r²SCAN and HSE06 gives Mg2MnN3 (space group Cmc21) (remark: signs depend on the cell's orientation) a piezoelectric matrix element e15 (stress-charge form) of 0.21 C/m², a piezoelectric matrix element e24 (stress-charge form) of 0.11 C/m², a piezoelectric matrix element e31 (stress-charge form) of 0.74 C/m², a piezoelectric matrix element e32 (stress-charge form) of 0.85 C/m² and a piezoelectric matrix element e33 (stress-charge form) of -2.67 C/m².
r²SCAN+rVV10 and r²SCAN gives claudetite (As2O3) (space group P21/c) a Fröhlich coupling constant α for electrons of 1.79, an electron polaron binding energy of 123 meV, a polaron effective mass m*p (electron) of 1.2 m_e, a Fröhlich coupling constant α for holes of 3.35, a binding energy of the hole polaron of 227 meV and a mean energy of the longitudinal polar phonons of 66 meV.
HSE06 gives Al2GaN3 (space group Cm) a computed bandgap of 4.7 eV. In the lab, Al2GaN3 (alloy, P63mc) shows a band gap of 4.87 eV (film, optical transmittance and reflectance).
r2SCAN gives In2PBi (space group I-42d) an a of 6.343 Å, a lattice parameter c of 12.50 Å, a ρ of 6.203 g/cm³, a ⟨dNN⟩ of 2.664 Å and a minimum distance between any two atoms of 2.586 Å.
r2SCAN predicts that Au2AgO4 (space group I41/a) has a closest Au–O contact distance of 2.00 Å and a closest Ag–O contact distance of 2.22 Å.
r2SCAN predicts that AgCNTe (space group Pnnm) has a directionally averaged hole effective mass (harmonic mean) of 0.477 m_e and a median energy of optical excitations of 5.397 eV.
PBEsol gives BiPtBaO6 (space group P312) (-1% uniaxial deformation along [11-20]) (remark: without LO-TO splitting) a highest-frequency Γ mode without LO–TO splitting of 630 cm⁻¹.
r²SCAN+rVV10 gives C10H8N12O2Zn2 (space group C2/c) a Vzz at the Zn nucleus of 4.77 ×10²¹ V/m², an electric field gradient asymmetry η at the zinc nucleus of 0.54, a size of the Zn NMR quadrupolar coupling CQ of 14.1 MHz, a highest Zn NQR frequency of 4.01 MHz, a Vzz at the O nucleus of 13.5 ×10²¹ V/m² and an electric field gradient asymmetry η at the oxygen nucleus of 0.87.